compound  space group  system  method  remark  result  experiment
HgInTeI  P3m1  +0.8% (0001) biaxial strain  DD-RSH-CAM  -  computed Eg^dir 1.549 eV  -
ZrTiTe4  P2/m  -  r2SCAN meta-GGA  -  ωp 1.8 eV; RMS Fermi speed 0.37 ×10⁶ m/s; Fermi-level density of states g(EF) summed over spin 0.29 per eV per atom; EPC constant λ 0.35; electron-phonon coupling parameter for transport 0.54; phonon energy at which the cumulative transport electron-phonon coupling reaches half its total 11 meV  -
RaAgAmSe3  Cmcm  -  r2SCAN+rVV10  -  worst-axis resistivity scaling figure of merit ρ0 × λ 162 ×10⁻¹⁶ Ω m²; spin polarisation of the current 100 %  -
Na2MgRhF8  Cmmm  -  r2SCAN meta-GGA  -  effective density of states in the valence band at room temperature 6.2e+20 cm⁻³; splitting between the top valence band and the next same-spin band 0.35 eV; energy separation between the spin-up and spin-down valence-band maxima 0.34 eV  -
Na2Ta4O11  R-3c  -  r2SCAN0  -  mean atomic volume 11.8 Å3/atom  volume 11.92 Å³/atom (293 K, diffraction)
(NO)(PF6)  P213  -  r2SCAN+rVV10  -  total magnetic moment per atom 0.00 μB/atom  -
B-Ta2O5  C2/c  interstitial arsenic atom  r2SCAN with HSE06 band edges  further charges may be stable  ZPL energy for hole capture by the -1 charge state 3.48 eV; reorganisation energy λ for hole capture by a centre of charge -1 0.80 eV; average phonon energy ⟨ħω⟩ for hole trapping at a defect of charge -1 61 meV; lower-bound Huang-Rhys factor for capture of a hole by the defect with charge -1 13.0; classical barrier ΔEb for non-radiative hole capture in the -1 charge state 2.25 eV; vertical emission energy for radiative hole capture by the -1 state 2.68 eV  -
BiAsSe  Pnma  T = 300 K  r2SCAN+rVV10  -  lattice thermal conductivity along the a axis 1.6 W/m·K; κph ∥ b 4.6 W/m·K; κ_lat (c axis) 1.2 W/m·K  -
BaSc2Te4  Cccm  -  PET-OMAD-S (machine-learned potential)  -  formation enthalpy -1.21 eV per atom  -
Sc2H2FBr3  P3m1  +4.5% shear strain between [11-20] and [0001]  HSE06+D3  -  computed Eg^dir 4.114 eV; strain energy 0.542 meV per atom; shear stress τ 0.165 GPa  -
NaFeUN3  P21/m  -  r2SCAN meta-GGA  -  electron effective mass along [010] 2.0 m_0; electron effective mass along an axis tilted 2 degrees from [101] 7.8 m_0  -
CaNbVO6  P-31c  electrons  r2SCAN + SOC  The electrons are so heavy that they may hop rather than move in bands, which the calculation assumes  maximum PF/τ at room temperature 15 ×10¹⁰ W/(m K² s); maximum PF/τ at 600 K 14 ×10¹⁰ W/(m K² s); maximum PF/τ at 900 K 12 ×10¹⁰ W/(m K² s)  -
largely disordered LuZr deposited on amorphous HfO2, with 7 interfacial O atoms per nm²  -  -  r2SCAN with HSE06 band edges  a learned potential made the glass; doubtful  p-type barrier height 4.583 eV  -
MoCr8  I4/mmm  -  DFT-LDA  doubtful: it includes the strain energy of another functional's geometry  formation enthalpy 0.07 eV per atom  -
Sn2GeZnO4  Pm  -  r2SCAN+rVV10  -  direction-averaged hole mass mh (harmonic mean) 0.522 m_0; modulus of rigidity (Hill average) 17.32 GPa; modulus of elasticity (Hill average) 44.19 GPa; ω_max(Γ) of the simulation cell 641.2 cm^-1; ΔE_mix vs. Pm Sn3ZnO4 and Pm Ge3ZnO4 7.712 meV per atom; Poisson's ratio (Voigt–Reuss–Hill average) 0.276  -
WB4  P63/mmc  -  r2SCAN meta-GGA  -  D_calc 9.13 g/cm^3; energy relative to competing phases 9 meV per atom; energy of cohesion 6.77 eV per atom; total density of states (TDOS) at EF 0.09 per eV per atom  -